Simulation summary

vdW-DF-cx predicts that CaSrSeS [#99] has a V/N of 26.3 Å^3/atom.
Measurements on Sn (I41/amd) find a volume of 27.05 Å³/atom (diffraction). GGA-PBEsol gives lonsdaleite-type tin a V/N of 35.0 Å^3/atom.
PW91 predicts that Pt2Al3 [P-3m1] (+1.5% biaxial strain in the (0001) plane) has a V/N of 16.7 Å^3/atom.
r²SCAN predicts that Ge₃Si [#115] (-3% biaxial strain parallel to (001)) has a V/N of 21.2 Å^3/atom.
r²SCAN predicts that cadmium zinc titanium oxide (CdZnTi₂O₆) [#146] has a V/N of 10.8 Å^3/atom.
r²SCAN gives lithium nickel oxide (LiNi₃O₄) [#71] a V/N of 8.7 Å^3/atom.
r²SCAN gives In₆YP₇S₂₈ [#82] a V/N of 25.3 Å^3/atom.
Measurements on YNbO4 (C2/c) find a volume of 12.22 Å³/atom (diffraction). r2SCAN+U predicts that YNbO₄ (yttrium niobate) [#46] has a V/N of 12.3 Å^3/atom.
r²SCAN gives lithium strontium lutetium nitride (LiSrLuN₂) [#156] a V/N of 15.3 Å^3/atom.
r2SCAN+rVV10 predicts that TlOBr [R-3m] has a V/N of 20.4 Å^3/atom.
WC predicts that AlB₃P₄ [#215] has a V/N of 13.7 Å^3/atom.
PBE+D3(BJ) gives Al₂NP [#160] a V/N of 14.9 Å^3/atom.